Calculated properties

Q: What does DFT-HSE06 give for iodine on the selenium site (I_Se) in rhombohedral KAcSeTe in R3m (1/7 substitution)?
A: The theoretical widest gap near the Fermi level is 2.439 eV, the net spin moment of the cell is 1 μB and the largest spin moment on one atom is 0.044 μB.

Task: estimate the PBEsol+U result for a (010) slab of monoclinic CdSnZnO3 in P2_1/m (t_film = 8.8 Å).
Answer: surface ionization energy 5.23 eV

Q: What does DFT (LDA) give for rhombohedral Ge7S5SeTe in R3m?
A: The theoretical band gap is 0.17 eV.

Q: What does DFT-HSE06 give for tetragonal SrPbWMoO8 in I-4 (in the unit cell of BaSrWMoO8)?
A: The theoretical band gap is 4.74 eV.

Q: What does r2SCAN with HSE06 band edges give for a TiIr3/β-Ga2O3 (100) Schottky contact (remark: this method failed its lab check)?
A: The electron barrier is 0.48 eV and the hole barrier is 3.71 eV.

Task: estimate the r2SCAN+U+rVV10 result for monoclinic Sr3Pb3Cu3O8Cl in Pm.
Answer: magnetic moment 0.00 μB per atom

Q: What does r2SCAN+rVV10 give for trigonal Rb3LiSc2Cl9 in P-3m1?
A: The electrons per atom (filled shells, Rb 4p) is 6.0, the band centre from the Fermi level (filled shells, Rb 4p) is -12.97 eV, the electrons per atom (filled shells, Sc 3d) is 1.5, the band centre from the Fermi level (filled shells, Sc 3d) is -4.68 eV, the electrons per atom (filled shells, Cl 3p) is 5.6 and the band centre from the Fermi level (filled shells, Cl 3p) is -5.81 eV.

Task: estimate the PBE0+SOC result for monoclinic InAl3Sb4 in Cm.
Answer: theoretical smallest direct gap 2.047 eV

Q: What does DFT-HSE06 give for ytterbium on the aluminum site (Yb_Al) in amorphous Al2O3 (mean value for the sites sampled) (remark: this method failed its lab check; a learned potential made the glass)?
A: The transition level above valence band (+1/0) is 0.59 eV, the transition level below conduction band (+1/0) is 4.87 eV, the transition level above valence band (0/-1) is 4.77 eV and the transition level below conduction band (0/-1) is 0.69 eV.

Q: What does DFT-r2SCAN give for hexagonal TaNiZn in P-62m (remark: metallic, and in good metals electrons carry most of the heat)?
A: The bulk over shear modulus is 2.28, the longitudinal sound speed is 5.01 km/s, the transverse sound speed is 2.64 km/s, the mean sound speed is 2.95 km/s, the Debye temperature is 367 K and the minimum lattice thermal conductivity is 1.0 W/(m K).

Q: What does r2SCAN+U give for Sr2VMoO6 in P4/mmm?
A: The formation energy is -2.78 eV per atom.

Q: What does DFT-r2SCAN give for tetragonal TaNb5Ir2 in I4/mmm (remark: without LO-TO splitting)?
A: The highest zone-center phonon is 235 cm⁻¹.

Q: What does r2SCAN+D3(BJ) give for monoclinic C8H8Br4 in P2_1/c?
A: The volume is 13.1 Å³ per atom.
As measured, it has a volume of 13.40 Å³/atom (173 K, diffraction).

Q: What does DFT-r2SCAN give for tetragonal Pd6PtAg in P4/mmm?
A: The mean spins with what they induce (Pt) is 0.47 μB.

Task: estimate the DFT-r2SCAN result for hexagonal Hf4InC2S in P-6m2.
Answer: electrons per atom (filled shells, C 2p) 3.3, band centre from the Fermi level (filled shells, C 2p) -3.84 eV, electrons per atom (filled shells, S 3p) 4.6 and band centre from the Fermi level (filled shells, S 3p) -5.50 eV

Q: What does DFT-HSE06 give for rhombohedral CdGaAsS in R3m?
A: The electron effective mass is 0.09 electron masses.

Task: estimate the DFT-r2SCAN result for tetragonal RuBiAsO in P4/nmm.
Answer: permittivity at 633 nm (ε1) 12 and permittivity at 633 nm (ε2) 20

Task: estimate the PET-OMat-S (machine-learned potential) result for A15 V3Pb in Pm-3n.
Answer: formation energy 0.22 eV per atom

Q: What does HSEsol give for cubic Rb2SnBr6?
A: The theoretical band gap is 2.37 eV.

Q: What does r2SCAN+rVV10 with HSE06 band edges give for fluorine on the sulfur site (F_S) in monoclinic Ag2Al2Te3S in C2 (growth conditions most conducive to defect formation)?
A: The formation energy with Fermi level in mid gap is 1.92 eV.

Task: estimate the DFT-PBEsol result for tetragonal Sr3Fe2O4Br2 in I4/mmm (remark: without LO-TO splitting).
Answer: highest zone-center phonon 505 cm⁻¹

Task: estimate the PET-OMat-S (machine-learned potential) result for RhAl in P4mm.
Answer: volume 14.0 Å³ per atom

Q: What does DFT-HSE06 give for monoclinic LaGaSe2 in Pm?
A: The theoretical band gap is 0.95 eV.

Q: What does r2SCAN+rVV10 give for rhombohedral IrTe6I3 in R-3c (at a temperature of 300 K)?
A: The median free path (heat carriers) is 14 nm, the median speed (heat carriers) is 1.3 km/s and the median lifetime (heat carriers) is 10 ps.

Q: What does DFT-r2SCAN give for Y2Pt3AgSn4 in P-4m2?
A: The states at Fermi level with spin-orbit coupling is 0.37 per eV per atom.

Task: estimate the DFT-r2SCAN result for ZrCoB4 in Pbam.
Answer: plasma frequency 2.87 eV, rms Fermi velocity 2.98 ×10⁵ m/s, resistivity times mean free path 19.2 ×10⁻¹⁶ Ω m², lowest plasma frequency 2.27 eV, highest plasma frequency 3.33 eV and resistivity times mean free path along best axis 14.6 ×10⁻¹⁶ Ω m²

Q: What does DFT-r2SCAN give for tetragonal BaSrBiO4 in I4mm?
A: The wavelength (dip in reflectance) is 670 nm and the reflectance (dip in reflectance) is 5 %.

Task: estimate the DFT-r2SCAN result for orthorhombic RbTaWO6 in Ima2.
Answer: field gradient Vzz (Rb) 1.87 ×10²¹ V/m², field gradient's asymmetry (Rb) 0.38, quadrupole coupling size (Rb) 6.04 MHz, highest NQR line (Rb) 3.10 MHz, field gradient Vzz (Ta) -13.3 ×10²¹ V/m² and field gradient's asymmetry (Ta) 0.34

Q: What does r2SCAN+rVV10 give for monoclinic Na5BaTaP4 in Cc?
A: The field gradient Vzz (Ba) is -9.97 ×10²¹ V/m², the field gradient's asymmetry (Ba) is 0.38, the quadrupole coupling size (Ba) is 56.9 MHz, the highest NQR line (Ba) is 29.1 MHz, the field gradient Vzz (Ta) is -5.17 ×10²¹ V/m² and the field gradient's asymmetry (Ta) is 0.17.

Task: estimate the DFT-r2SCAN result for orthorhombic BaSnF6 in Cmme.
Answer: theoretical least direct gap with spin-orbit coupling 5.58 eV

Q: What does r2SCAN+rVV10 give for monoclinic K2CuHCl6 in P2_1/c?
A: The quadrupole coupling size (Cu) is 61.8 MHz, the highest NQR line (Cu) is 30.9 MHz, the field gradient Vzz (H) is 0.43 ×10²¹ V/m², the field gradient's asymmetry (H) is 0.02, the quadrupole coupling size (H) is 0.030 MHz and the highest NQR line (H) is 0.023 MHz.

Task: estimate the DFT-r2SCAN result for CeRhAs in Pnma.
Answer: lattice constant a 7.688 Å, lattice constant b 4.431 Å and lattice constant c 7.137 Å
Measurements on it find a = 7.535, b = 4.308, c = 7.365 Å (diffraction, on the paper's own axes).